Computed values

cubic NbRuAs (F-43m) / r2SCAN meta-GGA / formation enthalpy -0.60 eV per atom
orthorhombic Ba2Zn3 (Immm), Zn vacancy hopping, path: the easiest / r2SCAN on a learned potential's paths / diffusion barrier 0.69 eV
monoclinic In2Se3 (Cc) / r2SCAN meta-GGA / n_b 2.625 / refractive index for light polarized at θ = 73° from z and φ = 0° from x 2.626 / refractive index for light polarized at θ = 17° from z and φ = 180° from x 2.691
tetragonal Cs2CuAuH6 (I4/mmm) / r2SCAN meta-GGA / ab-plane effective electron mass 0.57 m₀ / effective mass of electrons along the crystallographic c axis 0.55 m₀
orthorhombic Ag3Sn (Imm2) / r2SCAN meta-GGA / real part of the dielectric constant at a wavelength of 633 nm -21 / absorptive part ε_2 of the complex permittivity for 633 nm light 20
PtSe2 (Cmcm) / r2SCAN meta-GGA / bare conduction-electron plasma energy E_p 5.81 eV / minimum principal-axis bare plasma energy ħω_p,min 1.42 eV / lowest plasmon frequency 20.77 eV / total solar absorptance of an opaque surface 39 % / spectral extent of optical hyperbolicity 1.45 eV [experiment: PtSe2 (P-3m1): plasma energy 1.09 eV (in the basal plane, 10 K, Drude-Lorentz fit to infrared conductivity)]
PbHg2BeTe4 (R3m) / HSE06 hybrid DFT / volume 34.4 A^3/atom
monoclinic Rb3Ni2PaO6 (C2/m) / r2SCAN+U / absolute difference between majority- and minority-spin VBM energies 0.27 eV / opposite-spin CBM relative to the overall CBM 0.01 eV
tetragonal Sc2ZrZn (P4/mmm) / PET-MAD-S 1.6 (machine-learned potential) / G_Hill 34.87 GPa / Hill Young's modulus E_H 88.83 GPa / c11 109.1 GPa / c12 43.14 GPa / c13 48.94 GPa / c33 89.59 GPa
Ti2V2C3 (C2/m) / r2SCAN meta-GGA / CIELAB lightness L* 74 / a* 2 / b* 3 / C* 4
La2YMg (P4mm) / r2SCAN meta-GGA / La 5d PDOS at E_F (states/eV/La atom) 0.91 / La 4f PDOS at E_F (states/eV/La atom) 0.098 / Y 4d PDOS at E_F (states/eV/Y atom) 0.88
Mg2CdTe3 (Cc) / r2SCAN meta-GGA / n_b 2.371 / refractive index for light polarized at θ = 85° from z and φ = 0° from x 2.373 / refractive index for light polarized at θ = 5° from z and φ = 180° from x 2.379